First-principles data

cerium(III) vanadium(III) oxide in P2$_1$/c, no. 14 | r2SCAN+U | magnetisation: 0.19 T
Ag$_2$InGaO$_4$ in C2/m, no. 12 | TASK | computed band gap: 1.5 eV
IrS2 in Pnma | vdW-DF-cx | lattice constant a: 19.814 Å | lattice constant b: 3.579 Å | lattice constant c: 5.625 Å; vs experiment: a = 19.791, b = 3.567, c = 5.624 Å (diffraction, on the paper's own axes)
Ce$_2$Ir$_5$B$_2$ in R$\bar{3}$m, no. 166 | r²SCAN | interband ε2 (3 eV): 20 | interband ε2 (5 eV): 9.1
Ca$_5$Pt$_2$Sb in I4/mcm, no. 140 | r²SCAN | wavelength (dip in reflectance): 540 nm | reflectance (dip in reflectance): 33 %
SrTe(100) grown on TiO$_2$(100) [P4$_2$/mnm] | r2SCAN+rVV10 with HSE06 band edges | valence offset (film less substrate): 2.75 eV | conduction offset (film less substrate): 1.57 eV
La3OS2 in P-3m1 | r²SCAN | unscreened plasma energy of free electrons: 4.27 eV | least unscreened plasma energy over polarisations: 3.71 eV | lowest plasmon: 12.23 eV | plasmonic quality −ε1/ε2 at 633 nm: 1.8 | sunlight absorbed by an opaque piece: 38 % | daylight through a 10 nm film: 78 %
Ca$_2$CdBiSb in Cmc2$_1$, no. 36 | r2SCAN+rVV10 | nearest neighbours (Cd–Bi): 2.89 Å | nearest neighbours (Cd–Sb): 2.90 Å | nearest neighbours (Ca–Bi): 3.19 Å